Simulation summary

Formula	Space group	Case	observed	Theory	Result
GdPtAs	P-6m2	-	-	r²SCAN	density 11.41 g/cm³; energy above competing phases 10 meV/atom; cohesive energy 5.54 eV/atom; states at Fermi level 0.28 per eV per atom
VWSi4	Cmmm	-	-	r²SCAN	density of states within about 0.2 eV of the Fermi level 0.303 states/eV per atom; shear modulus (Hill average) 176.2 GPa; Young's modulus (Hill average) 412.9 GPa; Drude plasma energy (mean over directions) 3.869 eV; resistivity times mean free path, ρλ (mean over directions) 16.98 10⁻¹⁶ Ω m²; Poisson's ratio (Hill average) 0.172
rhombohedral BaSrTaSbO6	R3	-	-	r2SCAN+rVV10	formation energy -2.79 eV/atom
orthorhombic PbB4O7	Pmn21	-	-	the Bethe-Salpeter equation (on r2SCAN's bands)	binding energy of the lowest singlet exciton by the Bethe-Salpeter equation 0.549 eV; height of the first bright exciton above the lowest singlet 0.000 meV; separation of the lowest singlet from the first that isn't dark 0.000 meV; total oscillator strength of the first bright exciton 0.58 per nm³; best-polarised oscillator strength of the first bright exciton 1.7 per nm³; height of the lowest singlet exciton above the lowest triplet 654.4 meV
orthorhombic VBrCl	Pbcm	-	-	the learned potential PET-OMATPES, at its own relaxed structure and not DFT's	volume in a learned potential, at its own relaxed structure 26.91 Å³ per atom; formation energy in a learned potential, at its own relaxed structures -1.323 eV per atom; energy above rivals in a learned potential, at its own relaxed structures 169 meV per atom
orthorhombic ordered Mg0.25Zn0.75Te	Pmm2	-	Mg0.25Zn0.75Te (alloy, F-43m): band gap 2.4 eV (UV-vis-NIR transmittance)	r²SCAN	calculated widest gap near the Fermi level 1.960 eV; calculated gap between filled and empty levels 1.960 eV
monoclinic In2Se3	Cc	-	In2Se3 (R-3m): volume 27.85 Å³/atom (diffraction)	r²SCAN	volume 30.1 Å³/atom
ZnTe	-	(110)-plane biaxial strain: -0.5%	-	bond-order (force field)	energy relative to the unstrained cell 0.393 meV/atom; mean in-plane stress, positive in tension -0.462 GPa